First-principles data

We ran DFT (r2SCAN) on Au2SbTe (space group R-3m) and found that its average volume per atom is 23.6 Å^3/atom.
When Ca2NdFeO6 (space group Pc) is calculated with DFT (r2SCAN), the average volume per atom is 12.3 Å^3/atom.
When KNbO3 (potassium niobate) (space group Pm-3m) (uniaxially strained by +0.5% along [001]) is calculated with MACE-MPA-0 (machine-learned potential), the average volume per atom is 13.4 Å^3/atom. Experiment gives unstrained KNbO3 (P4mm) a volume of 12.98 Å³/atom (diffraction).
We ran DFT (r2SCAN) on Li4Y3InS8 (space group R-3m) and found that its average volume per atom is 20.0 Å^3/atom.
We ran DFT (r2SCAN) on CuGa3As2Se2 (space group P-4m2) and found that its average volume per atom is 22.3 Å^3/atom.
We ran DFT (PBEsol) on ScNb8 (space group I4/mmm) and found that its average volume per atom is 18.0 Å^3/atom.
When LaAgMgIn4 (space group P4/mmm) is calculated with PBEsol+D3(BJ), the average volume per atom is 23.5 Å^3/atom.
When Tl2HgSiSe4 (space group I-42m) is calculated with SevenNet-0 (machine-learned potential), the average volume per atom is 28.8 Å^3/atom.
When AgAl7 (space group P4/mmm) is calculated with PET-OMat-S (machine-learned potential), the average volume per atom is 16.7 Å^3/atom.
We ran MACE-MPA-0 (machine-learned potential) on Ge8Bi2AsP3 (space group Pm) and found that its average volume per atom is 21.3 Å^3/atom.
We ran hybrid DFT (HSE06) on Y3ScAs3S (space group Amm2) and found that its average volume per atom is 22.7 Å^3/atom.
When Ga3Al3P4N2 (space group P3m1) is calculated with PBEsol+D3(BJ)-ATM, the average volume per atom is 16.5 Å^3/atom.
When ScRu2Ge (space group P4/mmm) is calculated with DFT (r2SCAN), the average volume per atom is 14.6 Å^3/atom.
When CsRb2ReO4 (space group P-42c) is calculated with SevenNet-0 (machine-learned potential), the average volume per atom is 23.4 Å^3/atom.
We ran DFT (r2SCAN) on Mg2Co5SnB2 (space group P4/mbm) and found that its average volume per atom is 11.4 Å^3/atom.
We ran PET-OMat-S (machine-learned potential) on TiRhZn (space group Cmcm) and found that its average volume per atom is 15.1 Å^3/atom.